Values from experiment

Q: What volume of the conventional unit cell has been measured for HfNiP (Pnma, 12 atoms per cell)?
A: 165.4 Å³.